First-principles data

Formula & Space group & System & Theory & Remark & Result & measured \\
\hline
orthorhombic SrZrF$_{6}$ & Cmme & $\mathrm{Ta_{Zr}}$ & r2SCAN with HSE06 band edges & - & ZPL energy for hole capture by the 0 charge state 6.69 eV; reorganisation energy λ for hole capture by a centre of charge 0 1.52 eV; mean phonon energy E$_{ph}$ for capture of a hole by the 0 charge state 64 meV; lower-bound Huang-Rhys factor for capture of a hole by the defect with charge 0 23.6; classical barrier for nonradiative hole capture in charge state 0 4.41 eV; emission peak energy for radiative hole capture in charge state 0 5.17 eV & - \\
rhombohedral Cs$_{3}$Ac$_{3}$ThSe$_{8}$ & R-3m & at 300 K & r2SCAN+rVV10 & - & cubic-to-harmonic force ratio in percent at classical thermal displacements 21; percentage share of four-phonon interactions in the scattering of heat-conducting phonons 8; wave-like tunneling share of κ$_{L}$ in percent 11 & - \\
tetragonal In$_{2}$SiTe & I-42d & - & HSE06 + spin-orbit coupling & - & relaxation-time-normalized electrical conductivity of the undoped crystal parallel to the a axis at 600 K 0.00017 ×10¹⁸ per Ω m s; relaxation-time-normalized electrical conductivity of the undoped crystal parallel to the a axis at 900 K 0.0086 ×10¹⁸ per Ω m s; intrinsic c-axis conductivity per unit relaxation time (σ$_{c}$/τ) at T = 600 K 0.00015 ×10¹⁸ per Ω m s; intrinsic c-axis conductivity per unit relaxation time (σ$_{c}$/τ) at T = 900 K 0.0077 ×10¹⁸ per Ω m s & - \\
cubic In$_{2}$Ge$_{2}$O$_{7}$ & - & - & MN12-SX & - & theoretical band-gap energy 2.25 eV & In2Ge2O7 (C2/m): band gap 4.43 eV \\
orthorhombic CaO$_{2}$ & Pna2$_{1}$ & - & DFT-r2SCAN & - & longitudinal piezoelectric e constant maximised over direction 0.29 C/m2; maximum d$_{33}$ over all directions 2.5 pC/N; maximum shear piezoelectric charge constant 2.6 pC/N; magnitude of the piezoelectric charge constant under hydrostatic pressure 1.2 pC/N; longitudinal g$_{max}$ 29.7 mV m/N; max. thickness-mode k² 0.7 % & - \\
hexagonal CdGa$_{3}$As$_{3}$Te & P6$_{3}$mc & (10-10) surface, against: TiO2 & band alignment (HSE06, as a correction to r2SCAN) & - & HSE06 electron barrier height Φ$_{e}$ from rutile-phase TiO$_{2}$ 0.77 eV; energy barrier for hole transfer from rutile-phase TiO$_{2}$ calculated with HSE06 -3.17 eV; lowest energy barrier for charge injection from rutile-phase TiO$_{2}$ with the HSE06 hybrid functional -3.17 eV & - \\
NiAs-type CrTe & - & - & DFT (LDA) & - & density of states N(E) averaged over approximately E$_{F}$ ± 0.2 eV 0.690 states/eV per atom; spin polarization near E$_{F}$ 44.04 %; maximum local spin moment 3.690 μB & ordered moment 2.45 μB (NiAs type, for Cr) \\
orthorhombic RuOF$_{3}$ & P2$_{1}$2$_{1}$2$_{1}$ & - & DFT-r2SCAN & - & vibrational free energy F$_{vib}$ at T = 50 K 66 meV/atom; vibrational free energy F$_{vib}$ at T = 100 K 65 meV/atom; vibrational free energy F$_{vib}$ at T = 200 K 55 meV/atom; vibrational free energy F$_{vib}$ at T = 298 K 38 meV/atom; vibrational free energy F$_{vib}$ at T = 600 K -50 meV/atom; vibrational free energy F$_{vib}$ at T = 1000 K -222 meV/atom & - \\
NaBrO2·3H2O & P-1 & n-type conduction & HSE06 + spin-orbit coupling & - & thermoelectric power (TEP) at 600 K with doping of 1e+18 per cubic centimetre -706 uV/K; thermoelectric power (TEP) at 600 K with doping of 1e+19 per cubic centimetre -507 uV/K; thermoelectric power (TEP) at 600 K with doping of 1e+20 per cubic centimetre -310 uV/K; thermoelectric power (TEP) at 600 K with doping of 1e+21 per cubic centimetre -123 uV/K & - \\
R3m NiS(11-20) on C2/m Y2Si2O7(110) & - & - & r2SCAN+rVV10 & this method failed a lab check: work of separation & ideal work of separation (W$_{sep}$) 0.66 J m-2 & - \\
monoclinic Au$_{2}$CaGeSe$_{2}$Te$_{2}$ & C2 & - & DFT (LDA) & - & m$_{e}$* 0.38 m_0 & - \\
C8H24As6BiN2RbS12 & R-3 & - & r2SCAN+rVV10 & - & occupation n_2p per C atom 3.1; centroid of the occupied C 2p PDOS (E$_{VBM}$ = 0) -6.44 eV; occupation n_4s per As atom 1.8; centroid of the occupied As 4s PDOS (E$_{VBM}$ = 0) -10.15 eV; occupation n_4p per As atom 2.3; centroid of the occupied As 4p PDOS (E$_{VBM}$ = 0) -3.48 eV & - \\
monoclinic CaSb$_{2}$O$_{6}$ & C2/m & - & DFT-r2SCAN & - & volume per atom 14.0 Å^3/atom & CaSb2O6 (P-31m): volume 13.27 Å³/atom (294 K, diffraction) \\
hexagonal GaN(10-10) with a fcc Pt(100) overlayer & - & - & r2SCAN+rVV10 with HSE06 band edges & this method failed a lab check: a barrier's change between two metals on one substrate & n-type SBH 1.82 eV; p-type SBH 1.38 eV & Pt on GaN: Schottky barrier for electrons 0.8 eV (film, n-type, unintentionally doped, approximate value, current-voltage), Schottky barrier for holes 0.49 eV (p-GaN, conventionally cleaned, Au-capped Pt, effective barrier, ideality factor about 2, forward I-V) \\
tetragonal Cu$_{2}$BeGeSe$_{4}$ & I-42m & - & DFT-HSE06 & - & theoretical smallest valence-to-conduction band separation at the same k-point 0.78 eV; theoretical band gap including spin-orbit coupling 0.63 eV; theoretical minimum direct band gap with spin-orbit coupling 0.69 eV & - \\
Mg6PdPt2 & P-3m1 & - & DFT-r2SCAN & - & occupation n_4d per Pd atom 9.7; normalized first moment of the occupied Pd 4d projected density of states about E$_{F}$ -3.26 eV; occupation n_5d per Pt atom 9.5; normalized first moment of the occupied Pt 5d projected density of states about E$_{F}$ -3.38 eV & - \\